Computed values

With r2SCAN with HSE06 band edges, we obtain for neodymium at the tin position in titanium tin oxide TiSn7O16 [Immm, No. 71] (Wyck. 4i, x/a = 0, y/b = 0, z/c = 0.25) (remark: further charges may be stable) a spectral width of the emission at room temperature (e⁻ capture, initial q = 0) of 0.61 eV.
Calculations on tetragonal scheelite BiVO4 with r²SCAN yield a CBM effective mass of 1.40 m0.
Calculations on amorphous Al0.33Si0.31Hf0.24Mg0.12O1.715 with r2SCAN+rVV10 (remark: a learned potential made the glass) yield a material density of 4.62 g cm⁻³.
Calculations on intermetallic YAuZnIn [F-43m, No. 216] with r²SCAN yield a density of states at the Fermi energy of 0.27 per eV per atom.
With r2SCAN+U, we obtain for the rubidium copper nickel chloride Rb3Cu2NiCl9 [P-3m1, No. 164] an electric field gradient Vzz at Cu of 0.05 ×10²¹ V/m², an EFG asymmetry parameter η at the Cu site of 0.00, a magnitude of CQ(Cu) of 0.247 MHz, a highest-frequency Cu NQR line of 0.123 MHz and an electric field gradient Vzz at Ni of 0.01 ×10²¹ V/m².
With r2SCAN+rVV10, we obtain for the sodium strontium protactinium selenide Na2Sr3PaSe6 [C2/m, No. 12] a magnetisation μ0M of 0.034 T.
Calculations on Rb7Pb4O12 [P-1] with r²SCAN (remark: the magnetic order is undecided) yield a maximum local magnetic moment of 0.72 μB, a magnetisation μ0M of 0.02 T and an energy of the lowest non-ferromagnetic order relative to the ferromagnetic state of 0.0 meV per magnetic atom.
With r²SCAN, we obtain for intermetallic V2Ir9Pt [P4/mmm, No. 123] a per-atom electron population of the occupied V(3d) states of 3.8, a DOS-weighted average of E − EF over occupied V 3d states of -2.58 eV, a per-atom electron population of the occupied Ir(5d) states of 7.9, a DOS-weighted average of E − EF over occupied Ir 5d states of -3.67 eV, a per-atom electron population of the occupied Pt(5d) states of 8.8 and a DOS-weighted average of E − EF over occupied Pt 5d states of -4.12 eV.
With r2SCAN+rVV10, we obtain for cubic SiGe(110) with an α-MoB(001) overlayer, fit 2 a shortest interatomic distance across the interface of 2.08 Å and a potential step due to the interface dipole of -0.0988 eV.
Calculations on bcc Nb(110) on a scheelite-type ZrGeO4(001) substrate with r2SCAN+rVV10 with HSE06 band edges (remark: this method failed a lab check: a barrier's change between two metals on one substrate) yield an n-type Schottky barrier height of 1.27 eV and a p-type Schottky barrier height of 4.56 eV.
With r²SCAN, we obtain for intermetallic SrY2Ni4Ga2 [C2/m, No. 12] a Re εr at 633 nm wavelength of -2.4 and an imaginary relative permittivity (2nk) at 633 nm of 14.
Calculations on the lanthanum ruthenium lead silicide LaRuPbSi [P21/m, No. 11] (+2% axial strain along [010] at fixed cross-section) with PBEsol+DMFT yield a largest lasting magnetic moment of any d shell in the paramagnetic regime of 0.066 μB, a largest instantaneous d-shell magnetic moment of 1.455 μB and a quasiparticle mass renormalisation of 1.058.
Calculations on C16H10O4S10 [P-1, No. 2] with HSE06+D3(BJ) yield a volume per atom of 13.2 A^3/atom. Measurements on it find a volume of 13.41 Å³/atom (110 K, diffraction).
With HSE06 with spin–orbit coupling, we obtain for the bismuth indium telluride BiInTe3 [P21/m, No. 11] a largest principal value of the undoped σ/τ tensor at room temperature of 0.030 ×10¹⁸ per Ω m s, a largest principal value of the undoped σ/τ tensor at 600 K of 0.90 ×10¹⁸ per Ω m s, a largest principal value of the undoped σ/τ tensor at 900 K of 3.3 ×10¹⁸ per Ω m s, a σ2/τ (undoped, 300 K) of 0.026 ×10¹⁸ per Ω m s, a σ2/τ (undoped, 600 K) of 0.75 ×10¹⁸ per Ω m s and a σ2/τ (undoped, 900 K) of 2.6 ×10¹⁸ per Ω m s.
With r²SCAN, we obtain for Sr2IrPtIn4 [Amm2] a per-atom electron population of the occupied Ir(5d) states of 8.3, a DOS-weighted average of E − EF over occupied Ir 5d states of -2.11 eV, a per-atom electron population of the occupied Pt(5d) states of 9.2, a DOS-weighted average of E − EF over occupied Pt 5d states of -3.22 eV, a per-atom electron population of the occupied In(5s) states of 1.3 and a DOS-weighted average of E − EF over occupied In 5s states of -5.65 eV.
With LDA, we obtain for ordered Sc0.6In0.2Al0.2N [I4mm, No. 107] an E_form of -1.67 eV atom⁻¹.
Calculations on valence-band holes in tetragonal AgTaO3 with HSE06 with spin–orbit coupling yield a peak τ-scaled power factor σS²/τ at room temperature of 25 ×10¹⁰ W/(m K² s), a peak τ-scaled power factor σS²/τ at 600 K of 54 ×10¹⁰ W/(m K² s) and a peak τ-scaled power factor σS²/τ at 900 K of 61 ×10¹⁰ W/(m K² s).
With r2SCAN+rVV10, we obtain for the (100) surface plane of La6SiSe3S2 [C2/m, No. 12] (terminated by La2SeS over La2SiSe) a surface energy γ of 0.71 J m⁻².
Calculations on ordered MoTe0.5Se0.5S [P3m1, No. 156] with r2SCAN+rVV10 yield an absorptive part of the interband relative permittivity at 0.5 eV of 0.02, an absorptive part of the interband relative permittivity at 0.75 eV of 0.07, an absorptive part of the interband relative permittivity at 1 eV of 1.3, an absorptive part of the interband relative permittivity at 1.25 eV of 3.3, an absorptive part of the interband relative permittivity at 1.5 eV of 4.9 and an absorptive part of the interband relative permittivity at 2 eV of 8.9.
With GGA-PBEsol, we obtain for the (001) surface plane of titanium chromium nitride Ti4CrN5 [I4/mmm, No. 139] (d_slab = 10.4 Å) (remark: not the ground state) a surface energy γ of 1.61 J m⁻².
With r2SCAN+rVV10, we obtain for the yttrium carbide Y3C [Immm, No. 71] (remark: without LO-TO splitting) a top zone-centre optical mode of 380 cm⁻¹.
With HLE17, we obtain for Cu2ZnGeS4 [Ama2, No. 40] (under biaxial strain of -3% in the (001) plane) (remark: doubtful: the result may owe much to the strain of another method's geometry) a 50th-percentile optical transition energy of 5.767 eV.
With r2SCAN with spin–orbit coupling, we obtain for intermetallic VPt2Au [P4/mmm, No. 123] an anisotropy constant K of 2.72 MJ/m³ and a magnetocrystalline anisotropy energy of 1.0 meV per magnetic atom.
Calculations on the (111) surface of monoclinic AlNbO4 [C2/m] (ending in O over NbO and Al) with r²SCAN yield an outward relaxation of surface O atoms relative to the slab center of -0.12 Å.